Calculations on Rh₆ScSi₄ [P6̄m2] with r2SCAN meta-GGA yield a L* of 76, an a* value of 3, a b* of 1 and a chroma C* of 3.
With r²SCAN0, we obtain for ordered CuIn₀.₅Ga₀.₅Te₂ [I4̄2m] (+1.5% biaxial strain in the (001) plane, other dimensions held) a computed band gap Eg of 1.46 eV. As measured, CuIn0.5Ga0.5Te2 (alloy, I-42d) has a band gap of 1.27 eV (film, optical absorption).
Calculations on a random solid solution of GdₓCa₁₋ₓTiO₃ (x = 0.125) [Pnma] with r²SCAN+U yield a volume of 11.2 Å3/atom.
Calculations on C₁₈H₂₀N₂O₄S₂ [P1̄] with r²SCAN+rVV10 yield an electron effective mass m* of 3.00 mₑ.
With r²SCAN shifted to the HSE06 gap, we obtain for barium zincate [Cmcm] a refractive index na at 589 nm of 2.04, a refractive index along the b axis at 589 nm of 2.01 and a refractive index for 589 nm light polarised parallel to the c-axis of 1.96.
With r2SCAN meta-GGA, we obtain for Ni₄CrZr [F4̄3m] a magnetic moment per atom of 0.00 Bohr magnetons per atom.
With r²SCAN+rVV10, we obtain for a Pb (001) coating on ZrO₂ (1̄11) (baddeleyite type) an interfacial spacing d of 2.33 Å.
Calculations on electrons in CdZnSeS [P3m1] with HSE06 with spin–orbit coupling yield a thermopower at 600 K for a doping level of 1e+18 cm⁻³ of -350 μV/K, a thermopower at 600 K for a doping level of 1e+19 cm⁻³ of -167 μV/K and a thermopower at 600 K for a doping level of 1e+20 cm⁻³ of -52 μV/K.
With DFT (PBEsol), we obtain for Cd3S2Te [Cm] (+1.5% biaxial strain in the (001) plane) a computed direct gap Eg,dir of 0.439 eV.
With r²SCAN+rVV10, we obtain for ordered Sr₀.₅Ca₀.₅MgCl₄ [P2/m] an E_f of -2.49 eV per atom.
Calculations on BaAl₂P₄O₁₄ [P1̄] with r2SCAN meta-GGA yield a mean on-site interatomic force constant (IFC) for Ba of 93 N/m, a mean on-site interatomic force constant (IFC) for Al of 307 N/m, a mean on-site interatomic force constant (IFC) for P of 1064 N/m and a mean on-site interatomic force constant (IFC) for O of 393 N/m.
With r2SCAN meta-GGA, we obtain for Au₂AgPtSr₈ [P2/m] an electric field gradient Vzz at Ag of 0.96 ×10²¹ V/m² and an asymmetry parameter of the electric field gradient at Ag of 0.88.
Calculations on Si₂Ge₂N₄SO [Cm] (1 + 1 superlattice) with HSE06 hybrid DFT (remark: doubtful: two programs disagree under PBEsol) yield an E_f of -0.85 eV per atom.
With r2SCAN meta-GGA, we obtain for antifluorite Na2S [Fm-3m] a m*_DOS (electrons) of 0.32 mₑ, a NC (300 K) of 4.4e+18 per cm³, a mh* of 2.9 mₑ, a hole DOS effective mass of 12 mₑ, an effective density of states in the valence band at 300 K of 1e+21 per cm³ and an E(VB) − E(VB−1) of 0.00 eV.
With r2SCAN meta-GGA, we obtain for Pt₂IrZr [P4/mmm] an unscreened intraband plasma energy of 4.67 eV, a smallest principal value of unscreened ħω_p of 4.42 eV, a lowest plasmon energy of 13.03 eV, a solar absorptivity of the opaque material of 44 %, a luminous transmittance T_lum for a 10 nm thin film of 18 % and a width of the hyperbolic frequency range of 0.00 eV.
Calculations on electrons in Y4SnTe4 [C2/m] with r²SCAN with spin–orbit coupling (remark: The undoped crystal's own electrons and holes change the coefficient by 10 μV/K or more up to 10²⁰ per cm³ at 300 K, up to 10²⁰ at 600 K and up to 10²⁰ at 900 K, and the second set's often at heavier doping and lower temperature too. Those values hang on the overlap, and on giving electrons and holes the same relaxation time. r2SCAN can close a real gap. HSE06 gives these bands no gap) yield a thermopower at 900 K for a doping level of 1e+18 cm⁻³ of -52 μV/K, a thermopower at 900 K for a doping level of 1e+19 cm⁻³ of -53 μV/K, a thermopower at 900 K for a doping level of 1e+20 cm⁻³ of -66 μV/K and a thermopower at 900 K for a doping level of 1e+21 cm⁻³ of -61 μV/K.